When MnAu3Zn2 in P4/mmm is calculated with r2SCAN, the real relative permittivity (n² − k²) at 633 nm is -12 and the absorptive part ε2 of the complex permittivity for 633 nm light is 9.4.

When electrons in RbCu2VS4 in Ama2 is calculated with r2SCAN+SOC (remark: The undoped crystal's own electrons and holes change the coefficient by 10 μV/K or more up to 10¹⁹ per cm³ at 900 K, and the second set's often at heavier doping and lower temperature too. Those values hang on the gap, and on giving electrons and holes the same relaxation time. r2SCAN usually makes a gap too narrow; The electrons are so heavy that they may hop rather than move in bands, which the calculation assumes), the 300 K Seebeck coefficient when doped to 1e+18 carriers per cubic centimeter is -721 μV/K, the 300 K Seebeck coefficient when doped to 1e+19 carriers per cubic centimeter is -523 μV/K, the 300 K Seebeck coefficient when doped to 1e+20 carriers per cubic centimeter is -326 μV/K and the 300 K Seebeck coefficient when doped to 1e+21 carriers per cubic centimeter is -144 μV/K.

We ran r2SCAN on W2MoCr in P4/mmm and found that its on-site magnetic moment m_W is -0.05 Bohr magnetons, its on-site magnetic moment m_Mo is 0.05 Bohr magnetons and its on-site magnetic moment m_Cr is 0.16 Bohr magnetons.

When monoclinic Na3Sm2TmSe6 in C2/m is calculated with r2SCAN+rVV10 (remark: 4f levels left out), the E above hull is 3 meV per atom and the ρ is 5.49 g/cc.

We ran r2SCAN on Cu5NiS4 in Pmmn and found that its ⟨V_Bader⟩(Cu) is 12.5 Å3, its ⟨V_Bader⟩(Ni) is 11.9 Å3 and its ⟨V_Bader⟩(S) is 20.3 Å3.

When the (100) surface of monoclinic Au6Ag2Zn3 in C2/m (t_film = 4.6 Å) is calculated with PBEsol, the work function φ is 4.8 eV.

We ran r2SCAN on Ag_Cd in rhombohedral NiCdF6 in R-3 (1 of 4 replaced) and found that its unit cell dimension a is 4.942 Å, its c-axis lattice parameter is 13.82 Å, its ⟨dNN⟩ (dopant site, 6-fold coordination) is 2.156 Å and its ΔV_atom/V_atom is -0.128 %.

We ran MACE-MPA-0 (machine-learned potential) on tetragonal Cr3MnAl2 in P4mm (in the unit cell of Cr3MnGa2) and found that its minimum optical phonon frequency ω_min at the Γ point (imaginary modes negative) is 126.0 cm⁻¹.

When SrAgIn4 in Cmcm is calculated with r2SCAN, the hyperbolic spectral bandwidth Δ(ħω) is 0.00 eV and the average imaginary part of the interband relative permittivity (800–2500 nm) is 65.

We ran DD-r2SCANH on cubic Ca2AlAsO6 in Fm-3m (in the unit cell of Sr2AlAsO6) and found that its calculated band-gap energy is 4.6 eV.

When Si_i in Zn2SiO4-III in Pnma is calculated with DD-RSH-CAM (remark: further charges may be stable), the transition level (2+/0) above Ev is 5.49 eV and the transition level (2+/0) below Ec is 1.57 eV.

We ran the bands' velocities (r2SCAN, with PBEsol's spin-orbit correction) on trigonal Pd5Zn5Sb in P3m1 (spin-orbit: if heavy) and found that its r2SCAN plasma frequency is 5.08 eV.

When Rb2CdBr2F2 in I4/mmm is calculated with HSE06, the calculated Eg (direct) is 4.68 eV and the calculated band-gap energy (incl. SOC) is 4.46 eV.

When orthorhombic Hf3RhSi3 in Cmcm is calculated with r2SCAN, the plasma frequency ωp is 2.75 eV, the √⟨v_F²⟩ is 4.38 ×10⁵ m/s, the ρ0λ product is 29.2 ×10⁻¹⁶ Ω m², the ħω_p,min is 2.10 eV, the ħω_p (max) is 3.59 eV and the resistivity–mean free path product along the best axis is 17.4 ×10⁻¹⁶ Ω m².

When triclinic C14H20CuN4O12Zn in P-1 is calculated with r2SCAN+rVV10, the unsigned quadrupole coupling constant (QCC) of Zn is 10.4 MHz and the highest Zn NQR frequency is 2.91 MHz.

We ran HSE06+D3(BJ) on tetradymite-type Bi2Te2Se in R-3m (+3.6% shear, axes [11-20] and [1-100]) and found that its calculated direct band gap is 0.301 eV, its total energy per atom referenced to zero strain is 4.309 meV per atom and its tangential stress is 1.250 GPa. Experiment gives unstrained Bi2Te2Se (kawazulite, rhombohedral tetradymite-type, R-3m) a band gap of 0.28 eV (295 K, infrared transmission).

When tetragonal CdSiP2 in I-42d is calculated with B3LYP, the bulk elastic modulus is 74 GPa. Experiment gives it a bulk modulus of 97 GPa (chalcopyrite).

We ran r2SCAN on Ba3Bi2ThO9 in P-3m1 and found that its real relative permittivity (n² − k²) at 633 nm is 2.6 and its absorptive part ε2 of the complex permittivity for 633 nm light is 1.3.

When hexagonal FeInO3 is calculated with r2SCAN+U, the Vzz at the Fe nucleus is -3.66 ×10²¹ V/m², the quadrupole asymmetry parameter for iron is 0.44, the Vzz at the In nucleus is 9.01 ×10²¹ V/m², the quadrupole asymmetry parameter for indium is 0.01, the unsigned quadrupole coupling constant (QCC) of In is 168 MHz and the highest In NQR frequency is 28.0 MHz.

We ran r2SCAN on monoclinic K3Ho(PO4)2 in P21/m and found that its rigidity modulus is 36.0 GPa, its Young's modulus is 90.5 GPa, its Poisson coefficient is 0.26, its ρ is 4.07 g/cc, its K is 60.0 GPa and its universal elastic anisotropy (AU) is 0.43.

When monoclinic CsK3Sc2In2O8 in C2/m is calculated with PBEsol, the calculated band-gap energy is 2.6 eV.

We ran r2SCAN on the (100) surface of monoclinic Ag3SnTe3 in P21/c and found that its surface ionization potential (IP) is 5.4 eV.

When V_Cu in monoclinic AgCuGeSe3 in Cc (in the growth regime where the defect forms most readily) is calculated with r2SCAN with HSE06 band edges, the formation energy ΔEf with the Fermi level at the center of the bandgap is 0.39 eV.

We ran r2SCAN with HSE06 band edges on F on O's site in Lu3ScO6 in R-3 (site 18f at 0.03 0.21 0.4) and found that its PL FWHM (300 K, hole capture, initial charge 0) is 0.67 eV.

We ran r2SCAN on orthorhombic Hf2Sn in Pnma and found that its average volume per atom is 22 Å³/atom.

When orthorhombic K3EuSi3O8(OH)2 in Pnma is calculated with r2SCAN, the ⟨V_Bader⟩(K) is 20.3 Å3, the ⟨V_Bader⟩(Eu) is 15.4 Å3, the ⟨V_Bader⟩(H) is 1.5 Å3, the ⟨V_Bader⟩(Si) is 2.8 Å3 and the ⟨V_Bader⟩(O) is 17.8 Å3.

When tetragonal MoCo5Si4 in P4/mmm is calculated with r2SCAN (remark: doubtful), the average volume per atom is 11 Å³/atom.

We ran HSE06 on orthorhombic Y4AsP2Te in Cmmm and found that its bulk elastic modulus is 83 GPa.

When cubic Ca6RuO8 in Fm-3m is calculated with r2SCAN, the maximum local magnetic moment is 1.18 Bohr magnetons and the magnetization is 0.00 T.

We ran r2SCAN on monoclinic Ca2CoSn2 in C2/m and found that its formation energy per atom is -0.5 eV atom⁻¹.

When Cu2ZnGeTe4(001) deposited on InP(100) is calculated with r2SCAN+rVV10 with HSE06 band edges, the valence band offset (film relative to the substrate) is 0.705 eV and the conduction band offset (film relative to the substrate) is -0.287 eV.

We ran r2SCAN+rVV10 on the 121Sb Mössbauer spectrum of monoclinic In3SbSe6 in P21/m and found that its isomer shift (IS) at the Sb site relative to InSb is -6.37 mm/s, its antimony nuclear quadrupole coupling e²Qq is 4.50 mm/s, its Vzz at the Sb nucleus is -10.3 ×10²¹ V/m² and its quadrupole asymmetry parameter for antimony is 0.18.